Calculations on rhombohedral CsAuF6 (#148) ((10-10) in-plane biaxial strain of -3%, no out-of-plane cell relaxation) with PBEsol yield a lowest optical-branch frequency at the BZ center (negative for an imaginary mode) of 57.02 1/cm, a mean electronic dielectric constant ε∞ of 2.590 and a n∞ (orientational average) of 1.609. With rev-vdW-DF2, we obtain for hexagonal ordered W0.5Mo0.5Se2 (#187) a V/N of 20.9 Å3/atom. Calculations on monoclinic C4H10O6Zn (#15) with r2SCAN+rVV10 yield an elastic shear modulus of 8.2 GPa, an elastic modulus of 21.5 GPa, a transverse contraction ratio of 0.31, a ρ of 2.02 g cm⁻³, a modulus of hydrostatic compression of 13.5 GPa and a Ranganathan–Ostoja-Starzewski anisotropy index of 2.9. With r2SCAN+rVV10, we obtain for TlInGeCl6 (P312) a number of 6s electrons per thallium atom in filled states of 2.0, a VBM-referenced center of mass of the occupied Tl 6s partial DOS of -3.24 eV, a number of 6p electrons per thallium atom in filled states of 0.7, a number of 5s electrons per indium atom in filled states of 0.8, a VBM-referenced center of mass of the occupied In 5s partial DOS of -7.12 eV and a number of 5p electrons per indium atom in filled states of 1.4. With r2SCAN+rVV10, we obtain for triclinic SrSbS2F (#2) a single-crystal elastic constant C45 of -1.2 GPa, a single-crystal elastic constant C46 of 1.1 GPa and a single-crystal elastic constant C56 of 0.3 GPa. With r²SCAN, we obtain for Sc4BCl6 (Pbam) (at 300 K) a median free path ℓ of the phonons that carry heat of 26 nm, a κ-weighted median phonon speed of 2.5 km/s and a median relaxation time τ of the heat carriers of 8.8 ps. Calculations on an interstitial Cu atom (Cu_i) in sapphire (Al2O3) with DD-RSH-CAM (remark: further charges may be stable) yield a 0–0 transition energy for electron capture starting from charge state +2 of 5.07 eV, a Franck-Condon shift dFC for capture of an electron by a center of charge +2 of 1.62 eV, a mean phonon energy ħω for electron capture at q = +2 of 91 meV, a lower bound on the Huang–Rhys factor S for electron capture in charge state +2 of 17.9, a configuration-coordinate crossing-point barrier for electron capture by the +2 charge state of 1.84 eV and a peak photon energy emitted if electron capture by the +2 charge state is radiative of 3.45 eV. With r²SCAN, we obtain for orthorhombic V6CrGe (#38) a real part of the dielectric constant at a wavelength of 633 nm of 0.06 and an absorptive part ε2 of the complex permittivity for 633 nm light of 27. With r²SCAN, we obtain for the (001) surface of Mn2Ga2Ge (C2/m) (ending in Ga over Mn) a surface energy σ of 1.20 J/m2. With r²SCAN, we obtain for K5FeO4 (Pmmn) a calculated k-mesh bandgap (can be wider than the actual bandgap, values under 0.1 eV given as 0) of 1.52 eV. Calculations on Ti3SbN (Cmcm) with r²SCAN yield a shortest Ti–N bond length of 2.09 angstrom and a shortest Ti–Sb bond length of 2.79 angstrom. Calculations on trigonal Ac4O2Se3F2 (#164) with r²SCAN yield an E(VB) − E(VB−1) of 0.00 eV. Calculations on monoclinic LaCrPO6 (#9) (temperature: 300) with HSE06 (remark: without scattering by spins) yield a κL along the highest-κL direction (BTE, HSE06, 300 K) of 4.41 W/(m·K), an average isotopically pure lattice thermal conductivity at room temperature (BTE, HSE06) of 3.83 W/(m·K), an a-axis lattice thermal conductivity at room temperature (BTE, HSE06) of 4.40 W/(m·K), a κL along b at room temperature (BTE, HSE06) of 4.06 W/(m·K) and a lattice thermal conductivity along the c axis at room temperature (BTE, HSE06) of 3.03 W/(m·K). Calculations on VPd5 (Cmmm) with vdW-DF-cx (remark: doubtful: it includes the strain energy of another functional's geometry) yield a ΔEf of -0.22 eV atom⁻¹. With r²SCAN, we obtain for orthorhombic Zr3Mn2Si3 (#63) a shortest Mn–Si bond length of 2.37 angstrom and a shortest Zr–Si bond length of 2.76 angstrom. With PBEsol, we obtain for Hg substituting for In (site 1 of 2) in Pd12In3Sn (P4/mmm) (1 in 6) a substitution energy E_sub of 1.25 eV. Calculations on cubic ordered ZnSe0.75S0.25 (#215) (at 300 kelvin) with r²SCAN yield a median free path ℓ of the phonons that carry heat of 260 nm, a κ-weighted median phonon speed of 2.5 km/s and a median relaxation time τ of the heat carriers of 93 ps. Calculations on iridarsenite (IrAs2) (#14) with rVV10 yield a V/N of 18.7 Å3/atom. When it is measured, the volume is 17.34 Å³/atom (diffraction). Calculations on a randomly substituted solid solution of Y5Si1.5In1.5 (#193) with r²SCAN yield a ΔEf of -0.64 eV atom⁻¹. Calculations on tetragonal InThMo2N5 (#123) with r²SCAN (remark: the magnetic order is undecided) yield a maximum local magnetic moment of 0.32 Bohr magnetons, a μ_0M_s of 0.00 T, an absolute spin polarisation at the Fermi level of 0.00 % and an E(lowest non-FM order) − E(FM) of -4 meV per magnetic atom. Calculations on CuIrTe4 (C2/m) with HSE06 yield a calculated energy gap of 0.00 eV. With r²SCAN, we obtain for ZrTaC (Pmmn) an electric field gradient (EFG) Vzz at zirconium nuclei of 8.50 ×10²¹ V/m², a (Vxx − Vyy)/Vzz at the Zr site of 0.21, a magnitude of e²qQ/h at the Zr site of 36.2 MHz, a highest nuclear quadrupole resonance frequency of zirconium of 10.8 MHz, an electric field gradient (EFG) Vzz at tantalum nuclei of -28.4 ×10²¹ V/m² and a (Vxx − Vyy)/Vzz at the Ta site of 0.02. Calculations on cubic Hf3NbN (#221) with r²SCAN yield an imaginary dielectric function ε2 (interband only) at 0.5 eV of 16, an imaginary dielectric function ε2 (interband only) at 0.75 eV of 30, an imaginary dielectric function ε2 (interband only) at 1 eV of 34, an imaginary dielectric function ε2 (interband only) at 1.25 eV of 34, an imaginary dielectric function ε2 (interband only) at 1.5 eV of 29 and an imaginary dielectric function ε2 (interband only) at 2 eV of 19. Calculations on PBr5 (Pbcm) with r2SCAN+rVV10 yield a number of 3p electrons per phosphorus atom in filled states of 2.8, a number of 4p electrons per bromine atom in filled states of 5.1 and a VBM-referenced center of mass of the occupied Br 4p partial DOS of -2.29 eV.